Calculated properties

Q: What does r²SCAN+U ΔSCF, scaled to measurement give for tetragonal CaGd<sub>2</sub>Mg<sub>2</sub>Si<sub>3</sub>O<sub>12</sub> in I4<sub>1</sub>/acd, no. 142?
A: The estimated E<sub>abs</sub> (Ce³⁺, lowest 4f→5d) is 2.39 eV.

Q: What does r²SCAN+U ΔSCF, scaled to measurement give for tetragonal Ba<sub>3</sub>HfO<sub>5</sub> in I4/mcm, no. 140 (remark: in a strongly distorted host)?
A: The estimated E<sub>abs</sub> (Ce³⁺, lowest 4f→5d) is 2.99 eV.

Task: estimate the r²SCAN+U ΔSCF, scaled to measurement result for orthorhombic Li<sub>2</sub>SrSiO<sub>4</sub> in Ama2, no. 40.
Answer: estimated E<sub>abs</sub> (Ce³⁺, lowest 4f→5d) 3.41 eV

Task: estimate the PBEsol ΔSCF, scaled to measurement result for monoclinic YZrF<sub>7</sub> in P2<sub>1</sub>, no. 4 (remark: in a strongly distorted host).
Answer: estimated E<sub>abs</sub> (Ce³⁺, lowest 4f→5d) 4.20 eV